Simulation summary

We ran HSE06 on Co at the Al position (Co_Al) in Al2Ag2Se3Te [C2] (x_Co = 25%) and found that its calculated largest gap near EF is 1.838 eV, its calculated energy separation between the highest filled and lowest empty states is 0.000 eV, its total magnetic moment per cell is 2 Bohr magnetons and its maximum site-projected spin moment is 2.411 Bohr magnetons. We ran HSE06 on Bi at the Mg position (Bi_Mg) (site 1 of 3) in wadsleyite (dimagnesium silicate) [Imma] (sublattice concentration 1/8) and found that its calculated largest gap near EF is 2.090 eV, its calculated energy separation between the highest filled and lowest empty states is 1.666 eV, its total magnetic moment per cell is 1 Bohr magnetons and its maximum site-projected spin moment is 0.185 Bohr magnetons. Measurements on undoped Mg2SiO4 (forsterite, Pnma) find a band gap of 8.7 eV (300 K, normal-incidence specular reflectance). When Zn3CdSe2Te2 [P3m1] is calculated with HSE06, the calculated largest gap near EF is 0.862 eV and the calculated energy separation between the highest filled and lowest empty states is 0.862 eV. When H at the O position (H_O) (site 3 of 3) in tantalum chromium oxide Ta2Cr2O11 [R-3m] (sublattice concentration 1/22) is calculated with DSH (remark: doubtful), the calculated largest gap near EF is 3.334 eV. When a neutral interstitial O atom (O_i) in cesium scandium mercury fluoride CsScHgF6 [P312] (periodic cell with 27 atoms) is calculated with HSE06, the calculated largest gap near EF is 4.736 eV and the calculated energy separation between the highest filled and lowest empty states is 4.736 eV. When Ag at the Zn position (Ag_Zn) (site 2 of 2) in ordered Mg0.25Zn0.75Te [Amm2] (sublattice concentration 1/12) is calculated with HSE06, the calculated largest gap near EF is 2.011 eV and the calculated energy separation between the highest filled and lowest empty states is 0.000 eV. Measurements on undoped Mg0.25Zn0.75Te (alloy, F-43m) find a band gap of 2.4 eV (UV-vis-NIR transmittance). When Br substituting for F in SrCuSF [P4/nmm] (1 in 8) is calculated with DD-r2SCANH, the calculated largest gap near EF is 3.497 eV and the calculated energy separation between the highest filled and lowest empty states is 3.497 eV. In the lab, undoped SrCuSF (P4/nmm) shows a band gap of 3.1 eV. We ran HSE06 on Zn substituting for Ga (site 1 of 3) in Ga3Al5P8 [R3m] (1 in 9) and found that its calculated largest gap near EF is 1.989 eV and its calculated energy separation between the highest filled and lowest empty states is 0.000 eV.